Calculated properties

When trimanganese silicide [Pm$\bar{3}$m] is calculated with HISS (remark: doubtful), the incompressibility is 57 GPa.
When AlCu$_{2}$Ni$_{6}$ [P4$_{2}$/mnm] is calculated with r²SCAN, the plasma energy is 4.53 eV, the RMS Fermi velocity is 3.22 ×10⁵ m/s, the λ × ρ$_{0}$ is 10.0 ×10⁻¹⁶ Ω m², the lowest plasma frequency ω$_{p}$ is 4.42 eV, the highest plasma frequency ω$_{p}$ in any direction is 4.59 eV and the ρ$_{0λ}$ along the best axis is 9.94 ×10⁻¹⁶ Ω m².
As measured, CH4N2S (Pnma) has a = 7.657, b = 8.588, c = 5.485 Å (diffraction, on the paper's own axes). We ran r²SCAN+D3(BJ) on thiourea (CH$_{4}$N$_{2}$S) [Pnma] (remark: doubtful) and found that its unit-cell edge length a is 7.383 Å.
When the (100) beta-lanthanum disulfide surface (terminated by half a plane of S over half a plane of S, LaS, LaS and S, from the bulk band edges) is calculated with HSE, the CBM depth below vacuum is 4.43 eV.
We ran HSE on SnY$_{2}$Te$_{4}$ [C2/m] and found that its electronic part of the relative permittivity (ε$_{el}$) is 10.3, its refractive index is 3.20, its optical birefringence is 0.309, its sub-bandgap reflectance is 0.275 and its α$_{el}$ is 44.3 Å³ per formula unit.
When Zr on Ge(111) is calculated with r²SCAN with HSE06 band edges, the n-type SBH is 0.49 eV and the p-type SBH is 0.17 eV.
We ran r²SCAN on BiRh$_{4}$Sc$_{3}$ [R$\bar{3}$m] and found that its L* value is 75, its a* is -7, its CIE 1976 b* coordinate is 10 and its chroma C* is 12.
When NbRb$_{2}$Br$_{2}$I$_{4}$ [C2/m] is calculated with r²SCAN, the heat of formation is -1.37 eV atom⁻¹.
We ran r²SCAN+U on PuNaCs$_{2}$Br$_{5}$ [Cmc2$_{1}$] and found that its nearest-neighbour Na–Br distance is 2.76 Å, its nearest-neighbour Pu–Br distance is 3.05 Å and its nearest-neighbour Cs–Br distance is 3.51 Å.
When Cl on O's site in Hf3O3N2 [Cmcm] (site 8f at 0 0.04 0.12) is calculated with r²SCAN with HSE06 band edges, the transition level ε(0/1+) measured from the VBM is 3.61 eV, the transition level ε(0/1+) measured down from the CBM is 0.97 eV and the transition level ε(1−/0) measured from the VBM is 3.79 eV.
When Ti$_{2}$LaCsO$_{6}$ [P4/mmm] is calculated with r²SCAN, the volume is 12.6 A^3/atom.
When NbGe$_{5}$ [P$\bar{1}$] is calculated with r²SCAN, the volume is 19.8 A^3/atom.
We ran r²SCAN on In$_{4}$Au$_{2}$La$_{3}$ [C2/m] and found that its per-atom electron population of the occupied In(5s) states is 1.1, its DOS-weighted average of E − E$_{F}$ over occupied In 5s states is -5.99 eV, its per-atom electron population of the occupied In(5p) states is 2.2 and its DOS-weighted average of E − E$_{F}$ over occupied In 5p states is -2.43 eV.
When hole carriers in Sn$_{2}$SrF$_{6}$ [C2/c] is calculated with HSE06 + spin-orbit coupling, the peak thermoelectric power factor per relaxation time at room temperature is 14 ×10¹⁰ W/(m K² s), the peak thermoelectric power factor per relaxation time at 600 K is 19 ×10¹⁰ W/(m K² s) and the peak thermoelectric power factor per relaxation time at 900 K is 20 ×10¹⁰ W/(m K² s).
We ran r²SCAN+rVV10 on CuPdBa$_{2}$ [R3m] and found that its net spin moment is 0.00 μB per atom.
We ran r²SCAN on the (110) AlBa$_{3}$O$_{5}$ surface [I4/mcm] (terminated by half a plane of O over Ba) and found that its work function φ is 3.59 eV.